DFT results

| crystal | space group | system | observed | theory | remark | formation energy per atom [eV per atom] |
|---|---|---|---|---|---|---|
| Pd13Si2 | P-1 | - | - | r2SCAN | - | -0.30 |
| ScYN2 | Pmmn | - | - | r2SCAN+rVV10 | doubtful: it includes the strain energy of another functional's geometry | -2.14 |
| SrPdBi | P63/mmc | - | - | r2SCAN+rVV10 | - | -0.79 |
| RaGdCuO2(BO3) | P4bm | - | - | r2SCAN | - | -2.67 |
| BaZrWO6 | P312 | - | - | PBEsol | - | -2.90 |
| MgPd2Bi | Fm-3m | - | - | r2SCAN | - | -0.45 |
| Sr2PtO4 | Imma | - | - | LDA | doubtful: it includes the strain energy of another functional's geometry | -2.11 |
| Sc2Si5Sb3 | P3m1 | - | - | r2SCAN+rVV10 | - | -0.34 |
| PbGe2SSe2 | P-3m1 | - | - | PBEsol | - | -0.32 |
| LiYI4 | P2/m | - | - | r2SCAN+rVV10 | - | -1.53 |
| YPdIn | P-62m | - | - | TM | - | -0.83 |
| Ca2SiTe4 | Pnma | - | - | r2SCAN+rVV10 | - | -1.09 |
| Zr3IrCuNiAl3 | P-6 | - | - | PBEsol | - | -0.70 |
| Hg2SnGeP4 | I-4 | - | - | PBEsol | - | 0.00 |
| La2Au4Ga3Sn | P-4m2 | - | - | r2SCAN | - | -0.73 |
| Hf8Co4SnSb3 | Cm | - | - | PBEsol | - | -0.49 |
| Dy4Tl5 | P63/mcm | - | - | r2SCAN+rVV10 | - | -0.43 |
| perovskite KTaO3 | - | - | formation enthalpy -1408 kJ/mol, or -2.919 eV/atom (perovskite, powder, calorimetry) | r2SCANh | - | -2.93 |
| Ba3Mo2O8 | C2/c | - | - | r2SCAN | - | -2.67 |
| PrAsS | Pnma | - | - | r2SCAN | - | -1.80 |
| BaPtI6 | R-3 | no spin | - | r2SCAN | - | -0.86 |
| Rb2Cu3PdF12 | R-3m | - | - | r2SCAN | - | -2.08 |
| Mg2Cd2HgSeTe4 | Cm | - | - | r2SCAN | - | -0.72 |
| C16H15AgClN3 | P-1 | - | - | r2SCAN+rVV10 | - | 0.01 |